| Compound | Symmetry | System | Theory | Remark | Result | measured |
|---|---|---|---|---|---|---|
| GeBrF | Pna2_1 | - | r2SCAN+rVV10 | - | total magnetic moment per atom 0.00 μB per atom | - |
| YFeAsN | Cmcm | - | the learned potential PET-OMATPES, at its own relaxed structure and not DFT's | - | mean atomic volume of the MLFF-optimized structure 15.68 Å^3/atom; MLFF-predicted E_form after MLFF relaxation -0.859 eV per atom; MLIP energy above competing phases (MLIP-relaxed structures) 187 meV atom⁻¹ | - |
| Ba2AgIO6 | Fm-3m | - | r2SCAN+rVV10 | - | mass per unit volume 6.73 g/cm^3; formation energy ΔEcp relative to the most competing phases -21 meV atom⁻¹; cohesive energy (E_coh) 4.35 eV per atom | - |
| AlB2-type YB2 | P6/mmm | at 12 GPa | PET-OMAD-S (machine-learned potential) | without LO-TO splitting | highest phonon wavenumber at q = 0 (without LO–TO splitting) 688 cm⁻¹ | - |
| In2Ni | I4/mcm | - | DFT-LDA | - | lowest optical phonon frequency at Γ (imaginary shown as negative) 90.95 cm⁻¹ | - |
| Y2AlSi2 | Immm | - | DFT (PBEsol) | - | mean linear thermal expansion coefficient at 300 K (full QHA, PBEsol) 11.0 ×10⁻⁶ K⁻¹; PBEsol percentage of the other modes' thermal expansion cancelled at 300 K by phonons that stiffen on expansion 0.0 % | - |
| K2PbF6 (potassium hexafluoroplumbate) | P-3m1 | - | hybrid DFT (HSE06) | - | calculated direct band gap 5.55 eV | - |
| Mg5Ti2Si2C | P-3m1 | - | DFT (r2SCAN) | - | solar absorptance αs (flat surface) 28 %; plasmonic figure of merit −ε′/ε″ at 633 nm 0.62; reflectivity R(λ = 633 nm) 70 %; visible light transmission (VLT) at 10 nm film thickness 18 %; polarization contrast in reflectance at 633 nm 1 points | - |
| nickeline (nickel arsenide) | P6_3/mmc | +2% biaxial strain in the (11-20) plane, other dimensions held | DFT (PBEsol) | - | DOS within ~0.2 eV of EF 0.581 states/eV per atom; average electron speed at the Fermi level 5.623 10⁵ m/s; direction-averaged Drude plasma frequency 6.373 eV; direction-averaged ρλ 8.223 10⁻¹⁶ Ω m²; strain energy 11.40 meV atom⁻¹; mean in-plane stress (negative in compression) 6.162 GPa | - |
| rocksalt hafnium carbide | Fm-3m | - | DFT (PBEsol) | - | volume per atom 12.2 Å^3/atom | - |
| CuGeSiP3 | Cc | - | r2SCAN+rVV10 | - | electron effective mass for density of states calculations 0.90 m_0; m*e along the lightest axis 0.18 m_0; m*e along the heaviest axis 3.55 m_0; interband spacing to the next-higher band at the electron band edge 0.70 eV; m*_DOS,h 1.52 m_0; effective hole mass mh* along the direction of smallest mass 0.18 m_0 | - |
| Li2MgCl4 | Pna2_1 | - | DFT (r2SCAN) | - | total magnetic moment per atom 0.00 μB per atom | - |
| BaScGeH | P-6m2 | - | PET-MAD-S 1.6 (machine-learned potential) | - | lowest optical phonon frequency at Γ (imaginary shown as negative) -134.6 cm⁻¹ | - |
| half-Heusler ZrCoBi | - | - | DFT (PBEsol) | - | lowest optical phonon frequency at Γ (imaginary shown as negative) 178.7 cm⁻¹; average lattice thermal conductivity at 300 K 17.36 W/(m·K); Tr(κL)/3 at 300 K with zero isotopic mass variance 17.69 W/(m·K) | thermal conductivity 9 W/(m K) (polycrystal, 295 K, less the electrons' part) |
| Ca2FeTeCl4 | P-3m1 | double counting: following, kelvin: 600 | PBEsol+DMFT at 600 K, paramagnetic | - | paramagnetic bandgap Eg calculated with DMFT 0.0 eV; largest long-time local moment (z component, paramagnetic DMFT) 3.5 μB; largest equal-time local moment along one axis in DMFT 3.59 μB | - |
| CaMg2P2 | P-3m1 | no spin | DFT (r2SCAN) | - | calculated energy band gap 1.77 eV | - |
| ZnTe–ZnSe mixed crystal with 11% ZnSe and P impurities at a density of 10^17.62 cm⁻³ (growth conditions: 1000 °C, anion share 0.31) | - | - | HSE (33% exact exchange) defect energies with mass action | in holes, at the solubility limit | base-10 logarithm of the doping limit per cm³ 19.04 | - |
| Zr4CN2S2 | R-3m | - | DFT (PBE) | - | formation enthalpy -1.53 eV per atom | - |
| ScOBr (scandium oxybromide) | P4/nmm | - | r2SCAN+D4 | - | electron effective mass for density of states calculations 8.60 m_0; smallest splitting between the lowest and next conduction bands near the conduction band minimum 0.00 eV; m*e along the lightest axis 1.99 m_0; m*e along the heaviest axis 7.30 m_0; interband spacing to the next-higher band at the electron band edge 0.17 eV; m*_DOS,h 5.57 m_0 | - |
| rutile vanadium dioxide | - | - | DFT (r2SCAN) | - | mass per unit volume 4.72 g/cm^3; formation energy ΔEcp relative to the most competing phases 14 meV atom⁻¹; cohesive energy (E_coh) 6.08 eV per atom; total DOS at the Fermi energy 0.43 per eV per atom | density 4.65 g/cm³ (C4 (rutile type)); VO2 (monoclinic, P21/c): cohesive energy 5.9241 eV per atom (0 K) |
| rhombohedral CsGeBr3 | R3m | - | a fit to the RPA's screening (on r2SCAN's bands) | - | screening parameter μ 1.11 Å⁻¹ | - |
| LiF | Fm-3m | - | HSE06@PBE | - | calculated energy band gap 11.04 eV | band gap 14.2 eV |
| KAg | Fm-3m | - | DFT (r2SCAN) | - | electron band mass 0.30 m_0 | - |
| CaCr2O4 (calcium chromite) | Pmmn | - | r2SCAN+U | - | maximum magnetic moment on an individual atom 2.43 μB; saturation magnetic polarisation Js 0.00 T; energy by which FM order is favored over the best competing order -42 meV per magnetic atom | CaCr2O4 (Pnma): ordered moment 2.88 μB (for Cr, 1.5 K, neutron powder diffraction) |